Within DFT (r2SCAN), monoclinic AgO (at T = 600 K) is found to have a lattice thermal conductivity κL of an individual 100 nm crystallite along the a axis of 2.8 W/m-K, an intragranular κ_lat along the b axis (grain size 100 nm) of 2.1 W/m-K and a phonon thermal conductivity in the c direction inside one 100 nm grain of 3.4 W/m-K.

Within r2SCAN with HSE06 band edges, Yb on La's site in La2WO6 (Pmn21) (site 2a at 0 0.04 0) is found to have a number of unpaired electrons in the +1 charge state of 2, a number of unpaired electrons in the 0 charge state of 1 and a number of unpaired electrons in the -1 charge state of 0.00.

Within r2SCAN+rVV10, Ca2MgSb2 (Pnma) is found to have a shear modulus of 25 GPa and a Young's modulus E of 62 GPa.

Rb2PdH4 (I4/mmm) was studied in DFT (r2SCAN), where its conduction-band effective mass equals 0.79 m_0.

a tetragonal Si3V5(101) slab (#140) was studied in DFT (r2SCAN), where its work function Φ equals 4.3 eV.

Within r2SCAN+U, Mg8Mn3O11 (R-3m) (at 600 K) is found to have a lattice thermal conductivity κL of an individual 100 nm crystallite along the a axis of 6.4 W/m-K, an intragranular κ_lat along the b axis (grain size 100 nm) of 6.4 W/m-K and a phonon thermal conductivity in the c direction inside one 100 nm grain of 3.2 W/m-K.

KBiS (R-3m) was studied in optB86b-vdW, where its mean atomic volume equals 36 Å^3/atom.

hexagonal Ba3C3N3Ni (#176) was studied in DFT (r2SCAN), where its electron count per formula unit in the interstitial region equals 0.09.

Within hybrid DFT (HSE06), orthorhombic AsAu2BiNa4 (#38) is found to have a calculated band gap of 0.7 eV.

Fm-3m MgS(100) on F-43m InP(100) was studied in r2SCAN+rVV10 with HSE06 band edges, where its valence band offset of the film with respect to the substrate equals -1.54 eV and its conduction band offset of the film with respect to the substrate equals 0.911 eV.

Within hybrid DFT (HSE06), triclinic Fe(NO3)3·5H2O (#2) is found to have a largest unsigned sphere-projected magnetic moment among iron sites of 4.12 μB.

Within DFT (r2SCAN), LaPdSn3 (Pmn21) is found to have a DOS at the Fermi level of 0.25 per eV per atom.

orthorhombic Rb3Sb2Tl (#72) was studied in r2SCAN+rVV10, where its band center ε_5s − E_VBM of occupied Sb states equals -7.92 eV, its Sb 5p orbital occupancy per atom equals 4.1 and its band center ε_5p − E_VBM of occupied Sb states equals -0.87 eV.

Within DFT (r2SCAN), monoclinic Ir3LiO8 (#14) is found to have a D(EF) with spin-orbit interaction of 0.34 per eV per atom and a cohesive energy with SOC of 4.68 eV atom⁻¹.

α-cristobalite GeO2 (biaxially strained by +3% in the (110) plane, cell otherwise fixed) was studied in r2SCAN+D3(BJ)-ATM, where its calculated band gap equals 4.2 eV. In the lab, unstrained GeO2 (rutile, P42/mnm) shows a band gap of 4.68 eV (10 K, optical absorption).

Within r2SCAN+rVV10 and r2SCAN, orthorhombic PSbSr2Zn (#36) is found to have an elastic tensor component C44 of 25.4 GPa, an elastic tensor component C55 of 26.8 GPa and an elastic tensor component C66 of 31.5 GPa.

Within r2SCAN+rVV10, (C4H6O6)(C4H4N2) (P1) is found to have an E above hull of 233 meV atom⁻¹, a cohesive energy Ec of 4.81 eV atom⁻¹ and a mass density of 1.67 g cm⁻³.

trigonal Li2O4SrTi (#152) was studied in DFT (r2SCAN), where its mh* (ab plane) equals 8.3 m_0 and its hole eff. mass (c direction) equals 21 m_0.

Within r2SCAN+rVV10 with HSE06 band edges, CaNb2O6(100) on Ba5Nb4O15(0001) is found to have a valence band offset of the film with respect to the substrate of 0.32 eV and a conduction band offset of the film with respect to the substrate of 1.50 eV.

Within DFT (r2SCAN), tetragonal AgAu2Bi (#123) is found to have a worst-axis ρ0λ of 14.0 ×10⁻¹⁶ Ω m².

Hydrogen at an interstitial site (H_i) in orthorhombic CaO5Se2 (#61) was studied in r2SCAN with HSE06 band edges, where its trap level Et − Ev (+/0) equals 2.50 eV, its donor ionization energy (+/0) equals 2.41 eV, its acceptor ionization energy (0/-) equals 3.12 eV and its trap depth Ec − Et (0/-) equals 1.78 eV.

Within DFT (r2SCAN), tetragonal Au2Ho (#139) is found to have a real part of the dielectric function at 633 nm of 2.5 and an Im(ε) at 633 nm of 24.

Within DFT (r2SCAN), orthorhombic In3Mg2Y (#65) is found to have an elastic tensor component C11 of 93.7 GPa, an elastic tensor component C12 of 30.4 GPa, an elastic tensor component C13 of 39.8 GPa, an elastic tensor component C22 of 90.5 GPa, an elastic tensor component C23 of 37.8 GPa and an elastic tensor component C33 of 98.7 GPa.

Within DFT (r2SCAN), rhombohedral Co8Sc3Zr (#160) is found to have a DOS at the Fermi level of 0.96 per eV per atom.

SiGe(110) covered by TaC was studied in r2SCAN with HSE06 band edges (remark: this method failed its lab check), where its n-type Schottky barrier height equals 0.62 eV and its p-type Schottky barrier height equals 0.42 eV.

C10H13AgO2S2 (P-1) was studied in r2SCAN+rVV10, where its conduction-band effective mass at 11° from the a axis equals 3.4 m_0, its electron effective mass at 12° from [1−1−1] equals 4.1 m_0 and its me* at 16° from the (010) plane normal equals 25 m_0.

CaGaP2O8 (C2/m) was studied in DFT (r2SCAN), where its mass density equals 3.470 g cm⁻³, its average nearest-neighbor distance equals 1.632 angstrom, its lattice parameter a equals 7.932 angstrom, its unit cell dimension b equals 5.189 angstrom, its lattice constant c equals 6.973 angstrom and its lattice parameter β (conventional cell) equals 91.41 deg.

tetragonal FeLaP (#129) was studied in r2SCAN+rVV10, where its shear modulus equals 39.6 GPa, its Young's modulus E equals 91.4 GPa, its Poisson ratio (ν) equals 0.15, its mass density equals 6.12 g cm⁻³, its bulk modulus −V(∂P/∂V) equals 36.2 GPa and its universal anisotropy index A^U equals 3.4.

Within hybrid DFT (HSE06), Ga3Al3P4N2 (P3m1) (-3.6% biaxial strain in the (11-20) plane, other dimensions held) is found to have an average nearest-neighbor distance of 2.095 angstrom, a shortest P–neighbor distance in the first coordination shell of 2.220 angstrom and a longest P–neighbour distance in the first coordination sphere of 2.280 angstrom.

Within DFT (r2SCAN), monoclinic Ca3Cu2Zn4 (#12) is found to have a shear modulus of 17.8 GPa, a Young's modulus E of 47.7 GPa, a Poisson ratio (ν) of 0.34, a mass density of 4.57 g cm⁻³, a bulk modulus −V(∂P/∂V) of 49.1 GPa and a universal anisotropy index A^U of 0.80.

Within DFT (r2SCAN), rhombohedral N8Na4Np3Ta (#166) is found to have a DOS at the Fermi level of 0.13 per eV per atom.

Within DFT (r2SCAN), Ba2Ag2NiO2Se2 (I4/mmm) is found to have a shear modulus of 36.3 GPa, a Young's modulus E of 92.7 GPa, a Poisson ratio (ν) of 0.28, a mass density of 6.89 g cm⁻³, a bulk modulus −V(∂P/∂V) of 65.3 GPa and a universal anisotropy index A^U of 0.59.